Simulation summary

r²SCAN gives Tm2MgGe2 (P4/mbm, no. 127) a formation enthalpy of -0.85 eV/atom.
HSE06 gives yttrium disulfide (YS2) (C2/m, no. 12) a formation enthalpy of -1.97 eV/atom.
r²SCAN gives C15 ZrMo2 (Fd-3m) a formation enthalpy of -0.13 eV/atom. Measurements on it find a formation enthalpy of -17.4 kJ/mol (powder, high-temperature direct synthesis calorimetry).
LAK predicts that CoAs2O6 (P-31m) (remark: doubtful: it includes the strain energy of another functional's geometry) has a formation enthalpy of -1.44 eV/atom.